Simulation summary

r²SCAN run on rhombohedral Pr₃Pt₄ [No. 148] finished: absorption of a small sphere in water (400 to 700 nm) = 14 μm²/μm³, absorption of a small sphere in water (700 to 1350 nm) = 4.9 μm²/μm³
HSE06 run on triclinic Cu₃(SeO₃)₂Cl₂ [No. 2] finished: sizes of the largest moments within atomic spheres (Cu) = 0.76 μB
r2SCAN+rVV10 shifted to the HSE06 gap run on rhombohedral YGaSe₂ [No. 166] finished: refractive index at long wavelengths = 2.93, electronic permittivity = 8.57, refractive index at 589 nm = 3.31, birefringence at long wavelengths = 0.113, birefringence at 589 nm = 0.194, onset of direct absorption at 1 per μm = 2.31 eV
r²SCAN run on rhombohedral CaMgS₂ [No. 166] finished: mean Bader basin volume (Ca) = 12.8 Å³, mean Bader basin volume (Mg) = 5.9 Å³, mean Bader basin volume (S) = 31.1 Å³
r2SCAN+U+rVV10 run on monoclinic Fe₂UI₈ [No. 12] finished: energy above hull = 60 meV/atom, density = 5.12 g/cm³, formation energy with spin-orbit coupling = -0.646 eV/atom
r2SCAN+SOC run on monoclinic Cd₂P₃I [No. 15] finished: r2SCAN gap with the coupling = 1.41 eV [measured: band gap 1.74 eV (powder)]
r²SCAN run on hexagonal Ba₂La₂Ti₄H₃O₉ [No. 194] finished: volume = 12.7 Å³ per atom
r2SCAN+rVV10 run on monoclinic MnNb₂S₆ [No. 12] finished: energy above hull = 77 meV/atom, cohesive energy = 4.97 eV/atom, density = 4.11 g/cm³
r²SCAN run on phenacite-type Ge₃N₄ finished: theoretical band gap = 2.67 eV
r²SCAN run on hexagonal UIr₃B₂ [No. 191] finished: states at the Fermi level = 0.37 per eV per atom
r²SCAN run on Hf4CuP [P4/mcc], neutral P vacancy, P-rich finished: unrelaxed formation energy = 3.74 eV, change of net moment = 0.0 μB
r²SCAN run on SnV4O12 [C2], at 300 K finished: isochoric heat capacity = 2.01 MJ/(m³ K)
r2SCAN+U run on monoclinic LiIn₂NpBr₆ [No. 14] finished: energy above hull = 36 meV/atom, density = 4.87 g/cm³
r2SCAN+rVV10 run on AlF₃ (011̄2) with a Ni₂Si (001) overlayer (remark: this method failed a lab check: work of separation) finished: work of separation = 0.54 J/m²
r²SCAN run on orthorhombic SmEuCuS₃ [No. 62] finished: largest spin moment within a sphere without the 4f moments of Sm = 6.82 μB, best other order less best altermagnet = -0.4 meV per magnetic atom
r²SCAN run on monoclinic Ni₄GeSi₃ [No. 6] finished: plasma frequency = 5.40 eV, rms Fermi velocity = 7.32 ×10⁵ m/s, resistivity times mean free path = 12.8 ×10⁻¹⁶ Ω m², lowest plasma frequency = 5.10 eV, highest plasma frequency = 5.65 eV, resistivity times mean free path along best axis = 10.9 ×10⁻¹⁶ Ω m²
r²SCAN run on Ba2Zn3As2O2 [I4/mmm], (101) surface, ending in half a plane of ZnO over As finished: tensile surface stress averaged over directions = 0.9 N/m
r²SCAN run on orthorhombic RuOF₃ [No. 19], 300 K finished: lattice thermal conductivity (a) = 3.1 W/(m K), lattice thermal conductivity (b) = 5.8 W/(m K), lattice thermal conductivity (c) = 3.6 W/(m K)
r²SCAN run on cubic Ti₄Ir₂O [No. 227], (1 0 0) facet, half a plane of Ti termination above Ti finished: work function = 3.67 eV
r2SCAN+rVV10 run on monoclinic KPu₂SnBr₈ [No. 10] finished: volume = 35.9 Å³ per atom
HSE06 run on hexagonal NbAg₂ [No. 191], at a pressure of 12 GPa finished: lowest optical phonon at the zone centre (negative if imaginary) = 60.30 cm⁻¹
r²SCAN run on hexagonal Zr₆MnTe₂ [No. 189] finished: elastic constant (C11) = 183 GPa, elastic constant (C12) = 90.9 GPa, elastic constant (C13) = 78.1 GPa, elastic constant (C33) = 136 GPa, elastic constant (C44) = 70.3 GPa
r2SCAN+rVV10 run on monoclinic Cs₂HgUCl₆ [No. 11] finished: site moments (U) = 1.87 μB
r2SCAN+SOC run on triclinic Ba₂UO₂(PO₄)₂ [No. 2], hole carriers (remark: The holes are so heavy that they may hop rather than move in bands, which the calculation assumes) finished: highest power factor over relaxation time (300 K) = 1.4 ×10¹⁰ W/(m K² s), highest power factor over relaxation time (600 K) = 1.1 ×10¹⁰ W/(m K² s)
r2SCAN with HSE06 band edges run on MoSi₂/β-Ga₂O₃ (100) contact (remark: this method failed its lab check) finished: electron barrier = 0.54 eV, hole barrier = 3.65 eV
r²SCAN run on trigonal Mg₃Zn₅S₇Se [No. 156] finished: theoretical smallest direct gap = 2.324 eV
r²SCAN run on tetragonal RbNi(CN)₂Br [No. 139] finished: energy above hull = 178 meV/atom, cohesive energy = 4.90 eV/atom, density = 3.19 g/cm³
r²SCAN run on orthorhombic FrNiH [No. 63] finished: theoretical band gap = 0.00 eV
r²SCAN run on monoclinic K₂CrF₈ [No. 12] finished: mean Bader charge (K) = 0.92 e, mean Bader charge (Cr) = 2.49 e, mean Bader charge (F) = -0.54 e
r2SCAN+rVV10 run on orthorhombic Au₃InBi₂ [No. 63] finished: states at Fermi level with spin-orbit coupling = 0.29 per eV per atom
Boltzmann equation in r2SCAN run on orthorhombic InVO₄ finished: share of the lattice thermal conductivity that is tunnelling between modes at 300 K by the Boltzmann equation in r2SCAN = 1.80 %, ratio of the best direction's lattice thermal conductivity to the worst's at 300 K by the Boltzmann equation in r2SCAN = 1.61, lattice thermal conductivity in its worst direction at 300 K by the Boltzmann equation in r2SCAN = 9.22 W/(m K), mean width of the phonons, as a share of their frequency, in r2SCAN at 300 K = 1.5 %, mean lattice thermal conductivity in r2SCAN at 300 K = 11.81 W/(m K)
PBEsol run on tetragonal Rh₄Ni [No. 87], at a pressure of 5 GPa finished: lowest optical phonon at the zone centre (negative if imaginary) = 168.2 cm⁻¹